Q: What does r2SCAN+U+rVV10 give for Co2TcO7H3 (P-3, #147)?
A: The volume is 12.0 Å³/atom.

Task: estimate the hybrid DFT (HSE06) result for NbPd2 intermetallic (Immm, #71) (at 12 GPa).
Answer: volume 14.7 Å³/atom

Q: What does r2SCAN+rVV10 give for SnCdGe2Cl8 (P-1, #2)?
A: The volume is 27.1 Å³/atom.

Q: What does PET-MAD-S 1.6 (machine-learned potential) give for Zn2Si (zinc silicide) (Fm-3m, #225) (+2% biaxial strain in the (001) plane)?
A: The volume is 17.2 Å³/atom.

Q: What does HSEsol give for Zr3CuAs (zirconium copper arsenide) (Cmcm, #63) (remark: doubtful: it relaxed to a cell whose proportions differ from the given one's by over 8%)?
A: The volume is 20.0 Å³/atom.

Task: estimate the vdW-DF3-opt1 result for NiAs-type NbS (P63/mmc) (-1.5% biaxial strain in the (10-10) plane).
Answer: volume 15.2 Å³/atom
When unstrained NbS (P63/mmc) is measured, the volume is 15.42 Å³/atom (diffraction).

Task: estimate the DFT (r2SCAN) result for Fe2Pd3 intermetallic (I4/mmm, #139).
Answer: volume 14.0 Å³/atom

Task: estimate the PET-MAD-S 1.6 (machine-learned potential) result for InAlSb2 (P3m1) (+4.5% biaxial strain in the (11-20) plane).
Answer: volume 34.0 Å³/atom

Q: What does r2SCAN+rVV10 give for BiSi2O4 (C2, #5)?
A: The volume is 16.3 Å³/atom.

Q: What does DFT (r2SCAN) give for BaPd2Sn (Pmmn)?
A: The volume is 26.0 Å³/atom.

Task: estimate the r2SCAN+U result for CaLaCrTaO6 (Pc).
Answer: volume 12.9 Å³/atom

Q: What does DFT (PBEsol) give for Cu2Al3 intermetallic (I4/mmm, #139)?
A: The volume is 13.8 Å³/atom.

Task: estimate the DFT (r2SCAN) result for Cu2ZnGaTe4 (copper zinc gallium telluride) (I-4, #82).
Answer: volume 26.9 Å³/atom

Task: estimate the r2SCAN+U result for Cs3PuP2O8 (C2/m, #12).
Answer: volume 18.5 Å³/atom

Q: What does DFT (r2SCAN) give for HfGeSe (P4/nmm, #129)?
A: The volume is 18.8 Å³/atom.
When it is measured, the volume is 18.61 Å³/atom (diffraction).

Task: estimate the DFT (r2SCAN) result for ZrNbAl6 intermetallic (Amm2, #38).
Answer: volume 16.4 Å³/atom